crystal	space group	case	functional	remark	result	lab value
LuS(100) [Fm-3m] deposited on BaSe(100) [Fm-3m]	-	-	r2SCAN+rVV10	this method failed a lab check: work of separation	work of separation 0.517 J/m²	-
monoclinic FeAgSb6	C2/m	-	r2SCAN+rVV10	-	states at Fermi level with spin-orbit coupling 0.33 per eV per atom	-
CdSe/GaSb heterojunction, (110) orientation, at the in-plane lattice constant of GaSb	-	-	HSE06 + SOC	this method failed a lab check: barrier for electrons	electron barrier from the first layer into the second 0.678 eV	-
tetragonal NpI4Cl	I4/m	-	r2SCAN+rVV10	-	distance to the next valence band of its spin 0.15 eV	-
orthorhombic HfCoGe	Pnma	nonmagnetic calculation	DFT-r2SCAN	-	bulk modulus 178 GPa	-
AsO2	C2/m	-	rev-vdW-DF2	-	volume 12.5 Å³/atom	AsO2 (Pnma): volume 13.63 Å³/atom (diffraction)
monoclinic TbHo3S6	P2_1/m	-	DFT-r2SCAN	-	formation energy -2.41 eV/atom	-
Pnma Ru4Si3(001) on P63mc AlN(11-20), fit 2	-	-	r2SCAN+rVV10	-	shortest distance across 1.80 Å; interface dipole 0.437 eV	-
tetragonal MgCd4Te5	I-4m2	-	DFT-PBEsol	doubtful	static dielectric constant 11.1	-
monoclinic Cs3GeTe3	C2/c	-	r2SCAN+rVV10	-	electrons per atom (filled shells, Cs 5p) 6.0; band centre from the valence band top (filled shells, Cs 5p) -8.39 eV; electrons per atom (filled shells, Ge 4s) 1.4; band centre from the valence band top (filled shells, Ge 4s) -8.50 eV; electrons per atom (filled shells, Ge 4p) 2.5; electrons per atom (filled shells, Te 5s) 1.8	-
Tb4Ni13C4	Cmmm	-	DFT-r2SCAN	-	colour CIELAB (L*) 77; colour CIELAB (a*) 2; colour CIELAB (b*) 3; colour CIELAB (C*) 3	-
monoclinic Ag2Cr2RhS6	C2/m	-	DFT-r2SCAN	-	elastic constant (C46) 0.7 GPa	-
cubic CaGeF6	Fm-3m	-	HSE06+BSE	-	binding energy of the lowest direct exciton 3.168 eV; energy of the lowest bright exciton 6.581 eV; refractive index at 589 nm with excitons 1.435	-
monoclinic AlBrI2	Cm	-	HSE06+D3(BJ)	-	computed widest gap near the Fermi level 3.355 eV; computed gap between filled and empty levels 3.355 eV	-
monoclinic Mg2Si2AsP3	C2	niobium-on-silicon substitution	r2SCAN with HSE06 band edges	-	transition level above valence band (+1/0) 0.96 eV; transition level below conduction band (+1/0) 0.97 eV; transition level above valence band (0/-1) 1.88 eV; transition level below conduction band (0/-1) 0.05 eV	-
triclinic HgNiPaSe3	P-1	-	r2SCAN+rVV10 shifted to the HSE06 gap	-	computed onset above band gap 0.05 eV; onset of direct absorption at 10 per μm 1.28 eV; direct absorption at 589 nm 25 per μm; efficiency of an ideal solar cell 0.5 μm thick by direct absorption 31.2 %	-